## crystal of GaAs with zinc doping of 10^16.4 per cm³, thermally annealed at 400 °C following 600 °C growth at anion share 0.38 under hydrogen at 10^−1 bar
VASP (PBEsol) results
remark: in holes, at the solubility limit
log10 of the doping limit per cm³: 20.27

## CsAgSe (space group P63/mmc)
DFT (PBE) results
volume: 33.6 Å³/atom

## (001)-oriented HfNbSe surface (space group P4/nmm)
r2SCAN+rVV10 results
work function: 4.15 eV

## rhombohedral NaNbO3 (space group R3c)
DFT (r2SCAN) results
largest coupling of a longitudinal thickness vibration: 36.9 %
largest longitudinal piezoelectric strain coefficient: 86.4 pC/N
largest longitudinal piezoelectric stress coefficient: 5.72 C/m²
largest transverse coefficient e31,f of a clamped film: 7.40 C/m²
largest longitudinal piezoelectric voltage coefficient: 93.3 mV m/N
largest harvesting figure e31,f²/ε: 61.6 GPa

## Ca4Ir7As6 (space group Im-3m)
PBEsol, Reuss's bound at 300 K results
Reuss bulk modulus at 300 K by PBEsol: 142.7 GPa

## rutile SnO2 (space group P42/mnm), -1.5% biaxial strain in the (001) plane
PET-OMAD-S (machine-learned potential) results
volume: 11.9 Å³/atom
experimental value: unstrained SnO2 (P42/mnm): volume = 11.91 Å³/atom (diffraction)

## Be (space group P63/mmc)
CHGNet 0.3.0 (machine-learned potential) results
lowest optical phonon at the zone centre (negative if imaginary): 225.0 cm⁻¹

## ZrNi2Al (space group Fm-3m)
DFT (PBEsol) results
volume: 13.9 Å³/atom

## WMoS2Se2 (space group P-6m2), ε_biax = -1% in the (0001) plane
GW (G₀W₀@PBE) results
calculated band gap: 1.26 eV
experimental value: WMoS2Se2 (alloy, P63/mmc): optical gap = 1.74 eV (nanostructure, UV-Vis absorbance)

## Ca2AsI (space group R-3m)
DFT (PBE) results
net moment: 0.00 μB/atom

## AlB2-type HfB2 (space group P6/mmm)
TPSS results
density of states within about 0.4 eV of the Fermi level: 0.087 states/eV per atom

## TlSe (space group Fm-3m)
DFT (r2SCAN) results
density: 8.65 g/cm³
energy above competing phases: 44 meV/atom
cohesive energy: 2.64 eV/atom
states at Fermi level: 0.57 per eV per atom
experimental value: TlSe (tetragonal, I4/mcm): density = 8.2 g/cm³

## CsSrI3 (space group Cmcm)
r2SCAN+rVV10 results
density: 4.29 g/cm³
energy above competing phases: 0 meV/atom
cohesive energy: 3.33 eV/atom
experimental value: CsSrI3 (Cmcm): density = 4.25 g/cm³ (single crystal, Eu-doped)

## SnReF8 (space group Cmmm)
DFT (r2SCAN) results
largest atomic moment: 1.40 μB
magnetisation: 0.00 T
lead of parallel spins over the best other order: -1.4 meV per magnetic atom

## HfSi3O8 (space group P3m1)
HSE06@PBE results
calculated band gap: 6.18 eV

## ScAgSn (space group F-43m)
DFT-LDA results
density of states within about 0.2 eV of the Fermi level: 0.132 states/eV per atom

## AlP (space group F-43m), at the lattice parameters of AlAs
HSE06@PBE results
calculated band gap: 2.48 eV
experimental value: unstrained AlP (zinc blende, F-43m): band gap = 2.43 eV (298 K)

## Sr2Cd2As3 (space group C2/m)
r2SCAN+rVV10 results
density-of-states mass of the electrons: 0.39 mₑ
electron mass in the lightest direction: 0.18 mₑ
electron mass in the heaviest direction: 0.60 mₑ
electrons' distance to the next band at their edge: 0.88 eV
density-of-states mass of the holes: 0.98 mₑ
hole mass in the lightest direction: 0.16 mₑ

## Al4AsSb2P (space group Pm)
DFT (r2SCAN) results
hole mass (harmonic mean over directions): 0.236 m_e

## hemimorphite (Zn4Si2O7(OH)2·H2O)
at 0 K, r2SCAN results
largest clamped Pockels coefficient r: 0.87 pm/V
largest clamped n³r: 3.8 pm/V
clamped n³r over the permittivity along the field in the best direction: 0.71 pm/V

## Ruddlesden-Popper Sr2TiO4
r2SCAN+rVV10 results
calculated band gap: 2.44 eV
experimental value: band gap = 3.33 eV (Ruddlesden-Popper n=1 layered perovskite, tetragonal, powder, UV-Vis diffuse reflectance)

## Ta2VB4C (space group R-3m)
the learned potential PET-OMATPES, at its own relaxed structure and not DFT's results
volume in a learned potential, at its own relaxed structure: 9.12 Å³ per atom
formation energy in a learned potential, at its own relaxed structures: -0.725 eV per atom
energy above rivals in a learned potential, at its own relaxed structures: 6 meV per atom

## SrMn2OF4 (space group I41/a)
r2SCAN+U results
largest atomic moment: 4.16 μB
magnetisation: 0.00 T
lead of parallel spins over the best other order: -28 meV per magnetic atom

## WMoC (space group R3m)
DFT (PBEsol) results
density of states within about 0.2 eV of the Fermi level: 0.491 states/eV per atom
mean Fermi velocity: 5.804 10⁵ m/s

## (110)-oriented RbNaF2 surface (space group P4/mmm), 13.2 Å thick film
HSE06@PBE results
surface electron affinity: 0.81 eV

## BiIn2GaS6 (space group P21/m)
hybrid DFT (HSE06) results
calculated least direct gap: 2.76 eV

## Pb6SeTe5 (space group P-3m1)
MACE-MPA-0 (machine-learned potential) results
volume: 34.5 Å³/atom

## CdP4 (space group P21/c)
r2SCAN+rVV10 results
energy of formation: -0.14 eV/atom

## RbAgCu2F6 (space group P4/nbm)
DFT (r2SCAN) results
volume: 13.2 Å³/atom

## CsBrCl4 (space group C2/m)
r2SCAN+rVV10 with independent particles and HSE06's gap, where absorption reaches 1 per μm results
remark: 0.34 eV above the gap
photon energy at which absorption reaches 1 per μm: 3.85 eV

## Li2Ir3B2 (space group Pbam)
DFT (PBE) results
bulk modulus: 191 GPa

## Bi2NBr2F (space group Pm)
r2SCAN+rVV10 results
density: 7.78 g/cm³
energy above competing phases: 151 meV/atom
cohesive energy: 3.10 eV/atom